Calculations on TaRuIrZn (F-43m) with r2SCAN yield a calculated band gap with spin-orbit coupling of 0.00 eV. Calculations on MoAs2S (C2/m) with r2SCAN yield an energy of formation of -0.41 eV/atom. With r²SCAN+rVV10 with HSE06 band edges, we obtain for P63/mmc GaSe(0001) on P-4m2 CdZnTe2(112) [zincblende (110)] a valence offset (film less substrate) of -0.00563 eV and a conduction offset (film less substrate) of 0.259 eV. With r2SCAN, we obtain for the (110) barium magnesium fluoride surface (Cmc2_1) (outermost layer F, subsurface Ba, from the bulk band edges) a surface electron affinity of -0.53 eV. With HSE06, we obtain for Au4Ag4Pb (I4/mmm) a calculated band gap of 0.00 eV. Measurements on BaS2 (C2/c) find a volume of 29.04 Å³/atom (diffraction). With r²SCAN+rVV10, we obtain for barium disulfide (Immm) a volume of 30.1 Å³/atom. As measured, CdSe (P63mc) has a volume of 28.05 Å³/atom (diffraction). Calculations on CdSe (R3m) with r2SCAN yield a volume of 28.9 Å³/atom. Calculations on Zr6RuZn5 (Cmmm) with r2SCAN yield a mean Bader basin volume (Zr) of 16.0 Å³, a mean Bader basin volume (Ru) of 24.9 Å³ and a mean Bader basin volume (Zn) of 19.5 Å³. Calculations on YRu3AlSn (P6_3/mmc) with HSE06 yield a calculated band gap of 0.00 eV. With r²SCAN+rVV10 with HSE06 band edges, we obtain for a fluorine atom occupying a tellurium lattice site in chalcopyrite copper aluminum ditelluride an emission width at 300 K (hole capture at charge 0) of 0.40 eV. Calculations on FrGdS4 (P4/nbm) with r²SCAN+rVV10 yield a hole mass (in the ab plane) of 0.38 m_e. Calculations on MgZn4Se5 (P3m1) with r2SCAN yield an energy above hull of 14 meV/atom, a cohesive energy of 2.99 eV/atom and a density of 4.82 g/cm³. Calculations on TaB2/AlN(000-1) with r²SCAN with HSE06 band edges (remark: this method failed its lab check) yield an electron barrier of 2.69 eV and a hole barrier of 2.92 eV. Calculations on YAuOS (Cmme) with evGW0@PBEsol yield a calculated smallest direct gap of 0.843 eV. Calculations on Ti2Rh5As (Pbam) with r2SCAN yield a field gradient Vzz (Ti) of -2.06 ×10²¹ V/m², a field gradient's asymmetry (Ti) of 0.43, a quadrupole coupling size (Ti) of 12.3 MHz, a highest NQR line (Ti) of 2.58 MHz, a field gradient Vzz (As) of 9.08 ×10²¹ V/m² and a field gradient's asymmetry (As) of 0.25. In experiments on C18H16S2 (P21/c) at ambient pressure, the volume is 10.58 Å³/atom (300 K, diffraction). Calculations on C18H16S2 (P21/c) (at 3 GPa) with rVV10 (remark: doubtful: the cell isn't fully relaxed) yield a volume of 8.5 Å³/atom. Calculations on LaRhIn (P-62m) with r2SCAN yield an absorption of a small sphere in water (400 to 700 nm) of 16 μm²/μm³ and an absorption of a small sphere in water (700 to 1350 nm) of 6.9 μm²/μm³. Calculations on Mg6Ir2Au (P-3m1) with r2SCAN yield a width of hyperbolic range of 0.00 eV and a mean interband ε2 from 800 to 2500 nm of 41. Calculations on the (310) Ta5As4 surface (I4/m) (outermost layer As (out of TaAs), subsurface Ta, As, Ta (out of TaAs) and Ta) with r2SCAN yield an outer atoms move out from slab middle (As) of -0.10 Å. With r2SCAN, we obtain for Sc8Al2Sn (C2/m) a volume of 22.2 Å³/atom. Calculations on La3SnC (Pm-3m) with r2SCAN yield a mean Bader basin volume (La) of 25.1 Å³, a mean Bader basin volume (Sn) of 49.1 Å³ and a mean Bader basin volume (C) of 18.0 Å³. With r²SCAN+rVV10, we obtain for glassy silicon aluminum boron lanthanum oxynitride (Al/(Si+Al+B+La) = 0.29, B/(Si+Al+B+La) = 0.29, La/(Si+Al+B+La) = 0.11, N/(N+O) = 0.48) (remark: a learned potential made the glass) a longitudinal speed of sound of 6.89 km/s and a transverse speed of sound of 3.81 km/s. With HSE06, we obtain for V on Al's site in θ-Al2O3 (C2/m) (site 4i at 0.34 0 0.18) a zero phonon line (electron capture at charge +1) of 4.54 eV, a relaxation energy (electron capture at charge +1) of 1.17 eV, a mean phonon energy (electron capture at charge +1) of 98 meV, a lower bound on the Huang Rhys factor (electron capture at charge +1) of 12.0, a classical barrier to nonradiative capture (electron capture at charge +1) of 2.43 eV and an emission peak if radiative (electron capture at charge +1) of 3.37 eV. Calculations on Ni5AuZn4 (P4/mmm) with r2SCAN yield an electrons per atom (filled shells, Ni 3d) of 9.1, a band centre from the Fermi level (filled shells, Ni 3d) of -1.69 eV, an electrons per atom (filled shells, Au 5d) of 9.7, a band centre from the Fermi level (filled shells, Au 5d) of -4.72 eV, an electrons per atom (filled shells, Zn 3d) of 10 and a band centre from the Fermi level (filled shells, Zn 3d) of -7.43 eV. With r2SCAN, we obtain for Ti2Pt2SiGe (P-4m2) a density of 9.439 g/cm³, a mean distance to the nearest neighbour of 2.551 Å, a mean distance from Ge to its 4 nearest neighbours of 2.583 Å and a mean distance from Si to its 4 nearest neighbours of 2.535 Å. With r²SCAN+DMFT at 600 K with a fixed double counting, we obtain for Zr3Co2In3 (P-62m) a daylight transmittance of a metal's 10 nm film by DMFT of 21 %, a paramagnet's gap in DMFT's optics of 0.0 eV, a weight of the conductivity under 0.5 eV by DMFT, as a share of the bands' of 94 %, an absorption coefficient at 5000 nm by DMFT of 25.7 per μm, a reflectance at 5000 nm by DMFT of 82 % and a solar absorptance of a flat surface by DMFT of 43.2 %. Calculations on the CaTiO3(100)/GdAlO3(001) heterointerface with r²SCAN+rVV10 with HSE06 band edges (remark: 4f levels left out) yield a valence offset (film less substrate) of -0.215 eV and a conduction offset (film less substrate) of -3.13 eV. With r²SCAN+rVV10, we obtain for C15H13FN2O3 (P-1) a mean electron mass of 20.00 m_e. Calculations on NaErSi2O6 (C2/c) with r²SCAN shifted to the HSE06 gap (remark: 4f levels left out) yield an onset of direct absorption at 1 per μm of 7.35 eV, a calculated onset above band gap of 0.56 eV, an onset of direct absorption at 10 per μm of 8.23 eV, a direct absorption at 589 nm of 0.00 per μm and an efficiency of an ideal solar cell 0.5 μm thick by direct absorption of 0.0 %. With r2SCAN, we obtain for AgGa3As2Te2 (P-4m2) (remark: doubtful: the gap is so narrow that the bands may be inverted) a hole mass (harmonic mean over directions) of 0.094 m_e. Calculations on Fd-3m LiZn(110) on I-42d CdSnP2(110) with r²SCAN+rVV10 (remark: this method failed a lab check: work of separation) yield a work of separation of 1.85 J/m². With r²SCAN+U, we obtain for Mo19O49 (P1) a largest atomic moment of 1.60 μB, a magnetisation of 0.00 T and a lead of parallel spins over the best other order of -16 meV per magnetic atom.